crystal	space group	observed	method	calculated electronic band gap [eV]
ceria (CeO₂)	-	band gap 3.23 eV (fluorite, diffuse reflectance)	vdW-DF2	1.6
Y₂ScGa₆	P6/mmm	-	HISS	0.0